DFT results

DFT-PBEsol run on zinc-blende cadmium sulfide (#216) finished: calculated minimum direct band gap = 1.008 eV; vs lab value: band gap = 2.42 eV (sphalerite, 298 K)
DFT-r2SCAN run on Co₃GeMnTi (#156) finished: D_calc = 8.07 g/cm^3, cohesive energy (E_coh) = 4.71 eV atom⁻¹, density of states at the Fermi level = 0.25 per eV per atom
r²SCAN, for the best-conducting or the mean polarisation run on Y2MgPd2 (P4/mbm) finished: lowest plasmon energy (best-conducting or mean polarization) = 11.10 eV
DFT-PBEsol run on B1 titanium carbide finished: temperature coefficient of resistivity (TCR) due to electron-phonon scattering at 300 K = 0.57 % per K
r²SCAN+rVV10 run on CrF₆LiV (#102) finished: D_calc = 3.79 g/cm^3, energy relative to competing phases = -7 meV per atom, cohesive energy (E_coh) = 4.89 eV atom⁻¹
r²SCAN+rVV10 run on SSnTe, 2D sheet, two monolayers stacked with a 180° twist, tellurium above sulfur finished: calculated electronic band gap = 0.0 eV
HSE (33% exact exchange) with charged-cell correction run on GaAs, doped with 10^17.85 cm⁻³ Ge, grown at 1000 °C with anion share 0 and 10^−3.5 bar of hydrogen, annealed at 350 °C finished: acceptor energy level = 0.0522 eV
r²SCAN+rVV10 run on SrLa2Se4 (I-42d) finished: net magnetization = 0.0 μB/atom
DFT-HSE06 run on AgMn2FeSe4 (I-42m) finished: calculated direct band gap = 1.62 eV
PBEsol+D3 run on antifluorite lithium telluride finished: calculated electronic band gap = 2.7 eV
DFT-r2SCAN run on niobium dioxyfluoride (#9) finished: volume per atom = 15 A^3/atom
DFT-r2SCAN run on HfPS (#129) finished: calculated electronic band gap = 0.0 eV
r²SCAN+rVV10 run on LiMnP (#129) finished: D_calc = 3.22 g/cm^3, cohesive energy (E_coh) = 3.62 eV atom⁻¹; vs lab value: LiMnP (LiMnP type, P4/nmm): density = 3.05 g/cm³ (measured density)
DFT-r2SCAN run on AuMn₂Ni₂Sn₂ (#115) finished: maximum on-site magnetic moment = 4.00 μ_B, magnetisation μ_0M = 0.85 T, magnitude of the spin polarization at the Fermi level = 23 %, energetic preference for ferromagnetism over the lowest-lying alternative ordering = 66 meV per magnetic atom
DFT-r2SCAN run on MoNb₄Sn₂Ti (#115) finished: D_calc = 8.64 g/cm^3, cohesive energy (E_coh) = 5.54 eV atom⁻¹, density of states at the Fermi level = 1.29 per eV per atom
DFT-r2SCAN run on Th3AlN (Cmcm) finished: E_form = -0.8 eV atom⁻¹
DFT-PBEsol run on beta-lithium nitride finished: electron band mass = 0.33 mₑ
DFT-PBEsol run on La2Cu2Cd (P4/mbm) finished: D_calc = 7.44 g/cm^3, density of states at the Fermi level = 0.90 per eV per atom
r²SCAN+rVV10 run on CaMgC3P (R-3m) finished: volume per atom = 15 A^3/atom
r²SCAN+U run on CsFeO2 (Cmce) finished: D_calc = 4.63 g/cm^3
r²SCAN+rVV10 run on Ac₂O₂Te (#38) finished: volume per atom = 26 A^3/atom
GFN1-xTB (tight binding) run on B2NAs (P-4m2) finished: volume per atom = 10 A^3/atom
DFT (LDA) run on calcium oxide, +0.8% [111] uniaxial strain finished: electron band mass = 0.55 mₑ; vs lab value: unstrained CaO (phase not stated): electron mass = 0.5 m_e (700 K, Hall mobility)
DFT-r2SCAN run on molybdenum finished: volume per atom = 16 A^3/atom; vs lab value: volume = 15.59 Å³/atom (diffraction)